Values from experiment

## NdTlPd (P-62m, Z = 3, diffraction)
Experimental results
volume of the unit cell: 206.3 Å³

## PrN (Fm-3m, Z = 4, diffraction)
Experimental results
volume of the unit cell: 137 Å³

## UTeO (P4/nmm, 6 atoms per cell, diffraction)
Experimental results
volume of the unit cell: 120.7 Å³

## LaF3 (hexagonal, P-3c1, Z = 6, single crystal)
Experimental results
volume of the unit cell: 330 Å³

## PbI2 (P3m1, Z = 3, diffraction)
Experimental results
volume of the unit cell: 376.5 Å³

## H11C5N2F3 (P-1, 42 atoms per cell, 100 K, diffraction)
Experimental results
volume of the unit cell: 373.9 Å³

## Ni2In (B82, P63/mmc, 6 atoms per cell)
Experimental results
volume of the unit cell: 77.62 Å³

## ThMn2Ge2 (ThCu2Si2 type, I4/mmm, Z = 2, 77 K)
Experimental results
volume of the unit cell: 178.4 Å³

## Ho2Ni15B9 (Cmce, 208 atoms per cell, diffraction)
Experimental results
volume of the unit cell: 2112 Å³

## C10H22I2N10NiS2 (P-1, 47 atoms per cell, 293 K, diffraction)
Experimental results
volume of the unit cell: 549.1 Å³

## Rb4Al2S5 (Pna21, Z = 4, single crystal, 123 K, single-crystal X-ray diffraction)
Experimental results
volume of the unit cell: 1256 Å³

## CoAl2O4 (spinel, Fd-3m, 56 atoms per cell)
Experimental results
volume of the unit cell: 532.2 Å³

## ZnAl2O4 (gahnite, spinel, Fd-3m, 56 atoms per cell)
Experimental results
volume of the unit cell: 535.4 Å³

## NaBH6N2 (P21/c, 40 atoms per cell, 298 K, diffraction)
Experimental results
volume of the unit cell: 367.2 Å³

## C4H8ON3Cl (P21/c, Z = 4, 120 K, diffraction)
Experimental results
volume of the unit cell: 659.5 Å³

## Zr5GaSn3 (P63/mcm, Z = 2, powder, X-ray diffraction)
Experimental results
volume of the unit cell: 381.8 Å³